Calculations on cubic CaP$_3$Sr$_3$ (P2$_1$3) with r2SCAN+rVV10 yield a heat of formation of -1.23 eV atom⁻¹. With r2SCAN+U+rVV10, we obtain for monoclinic Co(HSeO$_3$)$_2$·2H$_2$O (P2$_1$/c) a Co rms displacement from equilibrium along a, ⟨u_a²⟩^(1/2), at 298 K of 0.094 Å, a root mean square displacement (RMSD) of Co along the crystallographic b axis at 298 K of 0.110 Å, a root mean square atomic displacement (Co, ∥ c, 298 K) of 0.107 Å, a H rms displacement from equilibrium along a, ⟨u_a²⟩^(1/2), at 298 K of 0.174 Å, a root mean square displacement (RMSD) of H along the crystallographic b axis at 298 K of 0.178 Å and a root mean square atomic displacement (H, ∥ c, 298 K) of 0.178 Å. Calculations on triclinic Mo$_2$P$_7$Sr$_5$ (P-1) with r2SCAN+rVV10 yield an electron effective mass at 16° from the normal to the ac plane of 0.85 m₀, an electron m* at 17° relative to the c axis of 1.1 m₀ and a m$_n$* at 8° to the bc-plane normal of 2.1 m₀. With r2SCAN+SOC, we obtain for rhombohedral GaHg$_3$La$_4$ (R-3m) a D(E) averaged from about 0.2 eV below to about 0.2 eV above E$_F$ of 1.293 states/eV per atom. With PET-OMat-S (machine-learned potential), we obtain for hexagonal Al$_5$Mn (P-62m) ((0001) in-plane biaxial strain of +1%) a ΔE vs. the undeformed cell of 1.551 meV per atom and a mean in-plane normal stress in the tension-positive convention of 1.648 GPa. Calculations on CsF(110) on top of LaSb$_5$O$_{12}$(10-14) with r2SCAN+rVV10 with HSE06 band edges yield a barrier height for holes going from the film to the substrate of -1.32 eV and a barrier height for electrons going from the substrate to the film of 1.32 eV. With r²SCAN, we obtain for a neutral O monovacancy (V$_{\mathrm{O}}$) in rhombohedral Ag$_2$O$_{11}$Ta$_4$ (R-3c) (Wyckoff position 12c at (0, 0, 0.09), O-rich limit) an unrelaxed formation energy E$_f$ of 5.59 eV and a change in net magnetic moment of 0.0 μ_B. With AM05, we obtain for orthorhombic GeP$_2$Zn (Pmn2$_1$) an optical reflectivity at a wavelength of 589 nm of 42.08 %, an index of refraction n for 589 nm light of 4.366, an Im(ñ) at 589 nm of 1.165, an index of refraction n for 193 nm light of 1.395 and an Im(ñ) at 193 nm of 2.643. In experiments on GeP2Zn (chalcopyrite, I-42d), the refractive index is 3.09. With r2SCAN+rVV10, we obtain for an orthorhombic OSn(111) slab (Cmce) (top layer OSn, then O, from the bulk band edges) an E$_{vac}$ − E$_{CBM}$ of 3.42 eV. Experiment gives OSn (P4/nmm) a surface electron affinity of 3.8 eV (printed film about 4 nm thick, UPS). Calculations on cubic Ge$_4$Mn$_3$Ni$_{24}$Sb (Pm-3m) with r²SCAN yield a magnetic moment of 0.63 Bohr magnetons per atom. Calculations on YNi5P2 (Immm) with r²SCAN yield an ε$_1$ at 633 nm of -3.6 and a dielectric loss factor ε″ at 633 nm wavelength of 15. With PET-MAD-S 1.6 (machine-learned potential), we obtain for monoclinic At$_3$Ca$_5$P$_3$Sr (Cm) (at 4.5 GPa) an average volume per atom of 28.6 Å^3/atom. With r²SCAN, we obtain for orthorhombic AuPd$_5$Ti$_6$ (Cmmm) a Ti 3d orbital occupancy per atom of 2.8, an occupied Ti 3d band center relative to the Fermi level of -1.75 eV, a Pd 4d orbital occupancy per atom of 9.2, an occupied Pd 4d band center relative to the Fermi level of -3.78 eV, an Au 5d orbital occupancy per atom of 9.5 and an occupied Au 5d band center relative to the Fermi level of -5.63 eV. With r2SCAN+rVV10, we obtain for monoclinic GeMoO$_5$ (P2$_1$/c) a heat of formation of -1.96 eV atom⁻¹. Calculations on As4O2SeS3 (Cm) with rev-vdW-DF2 yield an average volume per atom of 19.5 Å^3/atom. With r²SCAN, we obtain for hexagonal HLaSe (P6$_3$/mmc) an average partial charge on lanthanum by Bader partitioning of 1.84 e, an average partial charge on hydrogen by Bader partitioning of -0.61 e and an average partial charge on selenium by Bader partitioning of -1.23 e. With r2SCAN with HSE06 band edges, we obtain for a La monovacancy (V$_{\mathrm{La}}$) in monoclinic La$_2$O$_6$S (C2/c) an unpaired electron count at charge +2 of 1, an unpaired electron count at charge +1 of 0.00, an unpaired electron count at charge 0 of 1, an unpaired electron count at charge -1 of 0.00 and an unpaired electron count at charge -3 of 0.00. Calculations on P63/mmc BN(0001) on P21/m PbTi3O7(001) with r2SCAN+rVV10 with HSE06 band edges yield a barrier height for holes going from the film to the substrate of 0.136 eV and a barrier height for electrons going from the substrate to the film of 2.37 eV. Calculations on triclinic C$_8$H$_{16}$N$_2$O$_8$S$_2$ (P-1) (at 6 GPa) with rVV10 (remark: doubtful: the cell isn't fully relaxed) yield an average volume per atom of 7.7 Å^3/atom. As measured, C8H16N2O8S2 (P-1) at ambient pressure has a volume of 9.32 Å³/atom (295 K, diffraction). Calculations on P-3m1 Co2AlSi2(01-11) on P4/nmm Bi2OS2(001) with r2SCAN+rVV10 yield a shortest nearest-neighbour distance across the interface of 2.29 Å. Calculations on Ca2Ni4InSb3 (P-4m2) with r²SCAN yield a Ni 3d orbital occupancy per atom of 9.0, an occupied Ni 3d band center relative to the Fermi level of -1.80 eV, an In 5s orbital occupancy per atom of 1.3, an occupied In 5s band center relative to the Fermi level of -5.96 eV, an In 5p orbital occupancy per atom of 2.5 and a Sb 5s orbital occupancy per atom of 1.6. Calculations on a-Ta$_{0.61}$Bi$_{0.39}$O$_x$ with r2SCAN with HSE06's shift (remark: a learned potential made the glass) yield a calculated Tauc gap of 4.05 eV and a real part of the refractive index at 633 nm of 2.273. With r²SCAN, we obtain for tetragonal Pt$_3$Ru (P4/nmm) (remark: metallic, and in good metals electrons carry most of the heat) a bulk modulus divided by modulus of rigidity of 3.15, a longitudinal sound velocity of 4.60 km s⁻¹, a transverse sound velocity of 2.18 km s⁻¹, a Debye velocity of 2.45 km s⁻¹, a θ$_{Debye}$ of 297 K and a lower limit of lattice thermal conductivity of 0.83 W m-1 K-1. With DFT-LDA, we obtain for orthorhombic CoPdRhV (Pmmm) a m$_L$ (most magnetic element) of 0.039 μ_B.